Computed values

According to rev-vdW-DF2, cubic Cs$_2$TiBr$_6$ in Fm$\bar{3}$m has a mass per unit volume of 4.38 g/cm^3 and a decomposition energy (negative if stable) of -75 meV atom⁻¹.
According to derived from a calculation of effective masses (r²SCAN on HSE06's structure, without spin-orbit coupling), orthorhombic CaTeO$_3$ in Pnma has a ⟨m*⟩(heavier carrier)/⟨m*⟩(lighter carrier) of 1.03.
According to r²SCAN+rVV10, cubic Ca$_3$Pb in Pm$\bar{3}$m has a theoretical bandgap energy of 0.0 eV.
At the r2SCAN meta-GGA level, LaB6 in Pm-3m (at 5 GPa) shows a density of states N(E) averaged over approximately E$_F$ ± 0.2 eV of 0.120 states/eV per atom.
According to DFT (PBE), monoclinic Rb$_2$Mn$_5$Te$_6$ in Cm has an enthalpy of formation of -0.4 eV/atom.
At the PET-MAD-S 1.6 (machine-learned potential) level, cubic WRu$_2$Pt in Fm$\bar{3}$m (remark: without LO-TO splitting) shows a highest Γ-point phonon frequency of 161 cm^-1.
At the r²SCAN+U level, tetragonal CrNpO$_6$ in P4$_2$/m shows an enthalpy of formation of -2.3 eV/atom.
At the r²SCAN+U level, ErCrO3 in Pnma shows an enthalpy of formation of -3.3 eV/atom.
At the r2SCAN meta-GGA level, orthorhombic Cs$_2$O$_3$(ClO$_4$) in Amm2 shows a mass per unit volume of 3.52 g/cm^3, a decomposition energy (negative if stable) of 46 meV atom⁻¹ and an energy of cohesion of 2.97 eV/atom.
According to DFT (PBEsol), tetragonal Hf$_2$ZrNbN$_4$ in I$\bar{4}$m2 has a V/N of 11 Å³/atom.
At the HSE06 hybrid DFT level, rhombohedral Bi$_2$GeTe$_4$ in R$\bar{3}$m shows a theoretical minimum direct band gap of 1.14 eV. In experiments on it, the band gap is 0.2 eV.
At the r²SCAN+rVV10, from the Fermi surface level, hexagonal Rb$_2$PdPb$_6$ in P$\bar{6}$2m shows a ⟨ħω_p⟩ of 2.97 eV.
According to G0W0 from r²SCAN, trigonal LiSi$_7$S in P$\bar{3}$m1 has a theoretical minimum direct band gap (G0W0+SOC) of 2.25 eV and a theoretical direct QP gap minus fundamental QP gap (G_0W_0, SOC included) of 0.79 eV.
According to a fit to the RPA's screening (on r²SCAN's bands), tetragonal HgCdS$_2$ in I$\bar{4}$2d has a range-separation parameter of the model dielectric function of 1.21 Å⁻¹.
At the r2SCAN meta-GGA level, tetragonal KIrIn$_4$ in P4/nbm (no spin) shows a mass per unit volume of 6.49 g/cm^3, an energy of cohesion of 3.06 eV/atom and a density of states at the Fermi level of 0.587 per eV per atom.
According to HSE06+D3, trigonal AgScP$_2$S$_6$ in P$\bar{3}$1c has a total magnetic moment per atom of 0.0 μB per atom.
According to a learned potential, on a structure that the potential relaxed and DFT didn't, tetragonal La$_4$Ti$_3$O$_9$S$_3$ in P4/nmm has a MLIP-relaxed volume (no DFT relaxation) of 15.63 Å³/atom, a MLFF formation energy E$_{form}$ of the MLFF-optimised structure without DFT re-optimisation of -3.273 eV/atom and a ΔE$_{MLIP}$ vs. competing phases (MLIP-relaxed, not DFT-relaxed) of 30 meV atom⁻¹.
According to DFT (PBEsol), trigonal Pb$_2$CdTe$_3$ in P$\bar{3}$m1 has a V/N of 31 Å³/atom.
According to optB88-vdW, trigonal Cd$_3$HgZn$_2$S$_6$ in P3m1 has a hole effective mass m$_h$* harmonically averaged over directions of 0.349 m_e.
According to DFT (PBEsol), ilmenite-type CdTiO$_3$ has an electron effective mass m* of 2.18 m_e.
At the PBE+D3(BJ) level, a sheet of trigonal MoSSe in P$\bar{3}$m1 (2 layers) shows an energy of cleavage of 0.5 J/m².
At the optB86b-vdW level, rhombohedral Hg$_3$GeF$_6$ in R$\bar{3}$ shows a mass per unit volume of 7.65 g/cm^3 and a decomposition energy (negative if stable) of -20 meV atom⁻¹.
At the DFT (PBE) level, hexagonal GdRh$_3$Si$_2$ in P6/mmm shows an enthalpy of formation of -1.0 eV/atom.
According to r²SCAN+U+rVV10, trigonal FeW$_2$ReCl$_{12}$ in P$\bar{3}$1m has an enthalpy of formation of -1.0 eV/atom.
At the PBEsol+DMFT at 600 K, paramagnetic level, triclinic Na$_2$NiAlO$_4$ in P$\bar{1}$ (double counting: following, kelvin: 600) shows a paramagnetic bandgap E$_g$ calculated with DMFT of 0.3 eV and a largest long-lived local moment along one axis in paramagnetic DMFT of 1.0 Bohr magnetons.
According to GW (G0W0 from PBE), tetragonal AlBAs$_2$ in P$\bar{4}$m2 (+2% biaxial strain in the (001) plane) has a theoretical bandgap energy of 1.2 eV.
According to DFT (PBE), tetragonal InGa$_3$Al$_2$N$_6$ in P$\bar{4}$m2 (-2.25% biaxial strain in the (110) plane, other dimensions held) has an energy relative to the unstrained structure of 15.00 meV atom⁻¹ and a ⟨σ$_∥$⟩ (tension positive) of -9.317 GPa.
According to r²SCANh, orthorhombic Li$_2$Be$_2$GeO$_5$ in Pna2$_1$ has a V/N of 9 Å³/atom.
At the DFT (PBE) level, L11 PtCu shows a ρλ figure of merit for basal-plane transport of 6.686 10⁻¹⁶ Ω m² and a c-axis resistivity–mean free path product of 15.23 10⁻¹⁶ Ω m².
According to DFT-LDA, Ni2PAs in P-6m2 has a V/N of 13 Å³/atom.
According to HSE06 hybrid DFT, orthorhombic Cs$_3$TaSnAs$_4$ in Cmc2$_1$ has a theoretical minimum direct band gap of 1.33 eV.
At the r2SCAN meta-GGA level, hexagonal KGaSi in P6$_3$/mmc shows a LTC in the direction of easiest heat flow at 300 K from the phonon Boltzmann equation at the r2SCAN level of 12.16 W m⁻¹ K⁻¹, a mean free path above which phonons carry half of the heat at 300 K (Boltzmann transport, r²SCAN) of 22.7 nm, a lattice contribution to the thermal conductivity at 300 K (directional average, single isotope per element, r2SCAN + BTE) of 9.45 W m⁻¹ K⁻¹, a four-phonon contribution to the total scattering rate of heat-carrying phonons at 300 K (BTE, r2SCAN) of 26 % and a fraction of bulk lattice thermal conductivity retained at a grain size of 50 nm at 300 K (r2SCAN) of 62 %.